We ran r2SCAN shifted to the HSE06 gap on InTa6Cl18 (R-3) and found that its index of refraction at 589 nm for light polarized perpendicular to the c-axis is 2.32 and its nc(589 nm) is 2.31.
We ran r2SCAN+rVV10 shifted to the HSE06 gap on C5H4CdN2O5 (No. 14) and found that its n(589 nm) at 9° from the a axis is 1.60, its refractive index for 589 nm light polarised parallel to the b-axis is 1.91 and its index of refraction at 589 nm almost perpendicular to the ab-plane is 2.03.
We ran r2SCAN shifted to the HSE06 gap on Cu3Ba6N5 (No. 105) and found that its index of refraction at 589 nm for light polarized perpendicular to the c-axis is 3.24 and its nc(589 nm) is 3.41.
When BiSF (No. 194) is calculated with r2SCAN shifted to the HSE06 gap + SOC, the index of refraction at 589 nm for light polarized perpendicular to the c-axis is 3.52 and the nc(589 nm) is 4.65.
When CaBiVO5 (P21/c) is calculated with r2SCAN shifted to the HSE06 gap, the n(589 nm) nearly ⊥ bc is 2.02, the RI at 589 nm (6° from the c axis) is 2.07 and the refractive index for 589 nm light polarised parallel to the b-axis is 2.09.
We ran r2SCAN+U shifted to the HSE06 gap on Fe3O2F4 (No. 65) and found that its refractive index for 589 nm light polarised parallel to the a-axis is 2.16, its refractive index for 589 nm light polarised parallel to the b-axis is 1.85 and its nc(589 nm) is 2.07.
When mercury sulfide (No. 70) is calculated with r2SCAN+rVV10 shifted to the HSE06 gap, the refractive index for 589 nm light polarised parallel to the a-axis is 2.80, the refractive index for 589 nm light polarised parallel to the b-axis is 2.26 and the nc(589 nm) is 2.40. When HgS (P3121) is measured, the refractive index is 2.6518 (at 2000 nm, in the basal plane, 295 K). When HgS (cinnabar, P3121) is measured, the refractive index is 3.27 (single crystal, at 589 nm, along c).
We ran r2SCAN+rVV10 shifted to the HSE06 gap on GaYRb2Cl6 (No. 148) and found that its index of refraction at 589 nm for light polarized perpendicular to the c-axis is 1.81 and its nc(589 nm) is 1.78.